{"compound": "sillenite-type Bi12VO20", "method": "r²SCAN+U", "theoretical band gap with SOC [eV]": 0.00}
{"compound": "F-43m GaAs(110) on I-42d ZnGeAs2(110)", "method": "r²SCAN+rVV10 with HSE06 band edges", "remark": "not checked against measurements", "band offset VBM(GaAs) − VBM(ZnGeAs2) [eV]": -0.09, "band offset CBM(GaAs) − CBM(ZnGeAs2) [eV]": 0.20}
{"compound": "C10H6CuN4NiS4", "space_group": "P4_2/mmc", "method": "r²SCAN+rVV10", "compression modulus [GPa]": 28}
{"compound": "C6H13NO4", "space_group": "P2/c", "method": "r²SCAN + SOC", "r2SCAN+SOC band gap [eV]": 4.16}
{"compound": "CoRh9Ir2", "space_group": "P4/mmm", "method": "DFT-HSE06", "theoretical electronic band gap [eV]": 0.00}
{"compound": "Na3LiNiRuO6", "space_group": "C2", "method": "r²SCAN + SOC", "μ_orb of Ni (spins ∥ b) [μB]": 0.055}
{"compound": "Nb8Mo", "space_group": "I4/mmm", "method": "DFT-r2SCAN", "ħω_p [eV]": 7.20, "√⟨v_F²⟩ [×10⁵ m/s]": 5.27, "ρλ [×10⁻¹⁶ Ω m²]": 5.42, "minimum plasma frequency [eV]": 6.74, "max. plasma freq. [eV]": 8.03, "electrical resistivity times electron mean free path (ρ·λ) for transport along the best axis [×10⁻¹⁶ Ω m²]": 4.29}
{"compound": "SrSc2F8", "space_group": "C2/m", "system": "V(Sc) defect", "method": "r²SCAN with HSE06 band edges", "remark": "further charges may be stable", "(2+/+) charge transition level above the VBM [eV]": 1.11, "(2+/+) charge transition level below the CBM [eV]": 6.99, "(2−/3−) charge transition level above the VBM [eV]": 3.39, "(2−/3−) charge transition level below the CBM [eV]": 4.72}
{"compound": "CoPtSe4", "system": "two-dimensional crystal", "method": "HSEsol", "average DOS within approximately ±0.4 eV of the Fermi level [states/eV per atom]": 0.316}
{"compound": "La2SiO4Se", "space_group": "Pbcm", "system": "V(O) defect, site 8e at 0.23 0.58 0.03", "method": "r²SCAN with HSE06 band edges", "(2+/0) charge transition level above the VBM [eV]": 0.82, "(2+/0) charge transition level below the CBM [eV]": 2.93, "(0/−) charge transition level above the VBM [eV]": 3.12, "(0/−) charge transition level below the CBM [eV]": 0.64, "(−/2−) charge transition level above the VBM [eV]": 3.25, "(−/2−) charge transition level below the CBM [eV]": 0.50}
{"compound": "NaAsS2", "space_group": "P2_1/c", "experimental value": "volume 23.00 Å³/atom (diffraction)", "method": "DFT-r2SCAN", "atomic volume [A^3/atom]": 23.8}
{"compound": "Ag6InF12", "space_group": "R-3", "method": "DFT-r2SCAN", "average Ag Bader charge [e]": 1.06, "average In Bader charge [e]": 2.19, "average F Bader charge [e]": -0.71}
{"compound": "CuMoSbO6", "space_group": "P4_2nm", "method": "r²SCAN+U", "NN Mo–O separation [Å]": 1.90, "NN Sb–O separation [Å]": 1.94, "NN Cu–O separation [Å]": 1.98}
{"compound": "SrLa2Te3", "space_group": "Immm", "method": "r²SCAN+rVV10", "ħω_p (intraband, unscreened) [eV]": 3.89, "minimum unscreened plasma energy over polarizations [eV]": 3.22, "lowest plasmon energy [eV]": 10.40, "solar-weighted absorptance of an optically thick sample [%]": 62, "fraction of daylight transmitted by a 10-nm-thick film [%]": 82, "bandwidth of hyperbolic dispersion [eV]": 0.00}
{"compound": "VW2Se4S2", "space_group": "P3m1", "method": "r²SCAN+rVV10", "DOS at the Fermi level (SOC included) [per eV per atom]": 0.14}
{"compound": "K2SnAs2", "space_group": "Ibam", "method": "DFT-r2SCAN", "atomic volume [A^3/atom]": 34.0}
{"compound": "Zn2Ta2VO8", "space_group": "C2/c", "method": "r²SCAN+U", "spacing between the uppermost valence band and the next one of like spin [eV]": 0.01}
{"compound": "Nb3Ga on CdSe(000-1)", "method": "DFT-r2SCAN", "interfacial energy γ [J/m^2]": 0.13}
{"compound": "Sc7Zr2S11", "space_group": "C2/m", "method": "r²SCAN+rVV10", "shear modulus G [GPa]": 63, "modulus of elasticity [GPa]": 154}
{"compound": "ZnInGaTeS3", "space_group": "P1", "method": "r²SCAN+rVV10 and r²SCAN", "electron polaron coupling constant α": 0.537, "E_b (electron polaron) [meV]": 18, "polaron mass for electrons [mₑ]": 0.23, "Fröhlich α (holes)": 1.12, "binding energy of the hole polaron [meV]": 36, "mean longitudinal optical phonon energy [meV]": 33}
{"compound": "AgPuF6", "space_group": "P-31c", "method": "DFT-r2SCAN", "abs(m_spin) on Pu (SOC) [μB]": 2.60, "spin contribution to the total magnetic moment with SOC [μB per formula unit]": 2.84}
{"compound": "Hf3Fe8Zn", "space_group": "R3m", "method": "DFT-r2SCAN", "Hf 5d orbital occupancy per atom": 3.3, "centre of gravity of the occupied Hf 5d states with respect to the Fermi energy [eV]": -2.37, "Fe 3d orbital occupancy per atom": 6.8, "centre of gravity of the occupied Fe 3d states with respect to the Fermi energy [eV]": -2.37, "Zn 3d orbital occupancy per atom": 9.9, "centre of gravity of the occupied Zn 3d states with respect to the Fermi energy [eV]": -7.16}
{"compound": "VFe6Al5", "space_group": "C2/m", "method": "DFT-r2SCAN", "C46 [GPa]": 9.5}
{"compound": "RbAgGeF6", "space_group": "P312", "method": "DFT-r2SCAN", "DOS effective mass m_d* of the conduction band [mₑ]": 0.65, "effective DOS N_c (T = 300 K) [cm^-3]": 1.3e+19, "gap to the next-higher conduction band [eV]": 3.67, "effective mass of holes [mₑ]": 48, "hole density-of-states effective mass [mₑ]": 37, "effective density of states for holes at T = 300 K [cm^-3]": 5.6e+21}
{"compound": "Y2AlF9", "space_group": "P-3m1", "method": "DFT-r2SCAN", "NN Al–F separation [Å]": 1.81, "NN Y–F separation [Å]": 2.15}
{"compound": "Ga2BP3", "space_group": "P3m1", "system": "+1.2% uniaxial strain along [0001]", "method": "DFT-PBEsol", "strain energy [meV/atom]": 1.567, "applied uniaxial stress (σ > 0 for tension) [GPa]": 2.611}
{"compound": "TbWO4Br", "space_group": "P-1", "method": "DFT-r2SCAN", "DOS effective mass m_d* of the conduction band [mₑ]": 1.6, "effective DOS N_c (T = 300 K) [cm^-3]": 4.9e+19, "gap to the next-higher conduction band [eV]": 0.20, "effective mass of holes [mₑ]": 1.2, "hole density-of-states effective mass [mₑ]": 5.7, "effective density of states for holes at T = 300 K [cm^-3]": 3.4e+20}
{"compound": "Sr2AgZn4Ga3", "space_group": "P-4m2", "method": "DFT-r2SCAN", "shear modulus G [GPa]": 27.6, "modulus of elasticity [GPa]": 71.7, "negative ratio of transverse to axial strain": 0.30, "ρ_calc [g/cc]": 6.10, "inverse volume compressibility [GPa]": 59.3, "universal anisotropy index (5G_V/G_R + K_V/K_R − 6)": 0.60}
{"compound": "ordered Cs0.5Rb0.5MnCl3", "space_group": "P6_3/mmc", "method": "r²SCAN+U+rVV10", "magnetization M [μB per atom]": 0.00}
{"compound": "Zn3PtO5", "space_group": "Pmn2_1", "method": "r²SCAN+rVV10", "ρ_calc [g/cc]": 7.75, "decomposition energy ΔE_d (compound minus competing phases) [meV/atom]": 10, "cohesive energy of the solid [eV per atom]": 4.17}
{"compound": "Ba2Au4GaSi3", "space_group": "P-4m2", "method": "DFT-r2SCAN", "Ga quadrupolar coupling constant C_Q (absolute value) [MHz]": 20.2, "position of the highest-frequency peak in the gallium NQR spectrum [MHz]": 10.1}
{"compound": "orthorhombic silicon phosphide", "space_group": "Cmc2_1", "method": "HSE06 + SOC", "undoped a-axis Seebeck coefficient at 900 K [μV/K]": -813, "intrinsic b-axis thermopower at 900 K [μV/K]": -944}